Calculations on an atomically thin sheet of Ta3NbSe8 with rSCAN yield a work function of 5.64 eV.

Calculations on CaCAs2 [R-3m] with LDA yield an elastic tensor component C44 of -3.66 GPa.

With r2SCAN, we obtain for Na5InO4 [Pmmn] a mean refractive index change per unit pressure of -1.45 10⁻³ per GPa, a max. stress optical coefficient (SOC) of 5.59 per TPa, a largest longitudinal-mode acousto-optic figure of merit of 0.90 10⁻¹⁵ s³/kg and a maximum Brillouin figure of merit n⁷p²/(ρv) of 12.2 10⁻⁹ m² s/kg.

With WC, we obtain for SnGe [F-43m] a cell volume per atom of 28.6 Å³/atom.

Measurements on BaAuBi (P63/mmc) find a volume of 31.84 Å³/atom (diffraction). With r2SCAN, we obtain for BaAuBi [P6_3/mmc] a cell volume per atom of 33.0 Å³/atom.

Calculations on ThSbSe [P4/nmm] with HSEsol yield a calculated band gap of 0.00 eV.

Calculations on MnFe4Co3 [Pm] with MEAM (force field) yield a cell volume per atom of 11.6 Å³/atom.

With PET-OMat-S (machine-learned potential), we obtain for Zn2STe [P3m1] (+2% biaxial strain in the (0001) plane) an E_strain of 6.233 meV atom⁻¹ and an average of the two in-plane principal stresses (tension taken as positive) of 2.018 GPa.

With r2SCAN+U, we obtain for NaCrTiO4 [P2_1/m] a highest magnetic moment on any atom of 2.41 μB, a magnetic polarization J of 0.00 T and an energy by which FM order is favored over the best competing order of -8 meV per magnetic atom.

Calculations on TaIrNiAl [P4mm] with LDA yield a N(E) within ~0.2 eV of EF of 0.547 states/eV per atom and a mean Fermi velocity ⟨vF⟩ of 4.933 10⁵ m/s.

With LDA, we obtain for Na4IBr3 [Pm-3m] a cell volume per atom of 25.9 Å³/atom.

With rVV10, we obtain for a sheet of BP [P63/mmc] (4 layers) an energy of cleavage of 0.39 J m-2.

Calculations on NiPd2Pt [I4/mmm] with PBE yield a highest magnetic moment on any atom of 0.89 μB, a magnetic polarization J of 0.39 T, a magnitude of the spin polarization at the Fermi level of 68 % and an energy by which FM order is favored over the best competing order of 75 meV per magnetic atom.

With r2SCAN+D4, we obtain for LiAsTeS [P1] a magnetic moment per atom of 0.00 μB per atom.

With DFT (r2SCAN), we obtain for CrO (chromous oxide) [Cmcm] (start: r²SCAN) a starting DFT (r2SCAN) gap for G0W0 of 1.21 eV.

Experimentally, unstrained BeTe (F-43m) has a refractive index of 2.65 (at 589 nm). Experimentally, unstrained BeTe (zinc blende, F-43m) has an electronic permittivity of 7 (298 K, infrared reflection). Calculations on zinc-blende beryllium telluride (+2.25% biaxial strain in the (001) plane, other dimensions held) with PBE yield a mean clamped-ion dielectric constant of 7.459, a directionally averaged long-wavelength refractive index of 2.731 and an optical birefringence (extraordinary minus ordinary) of -0.027.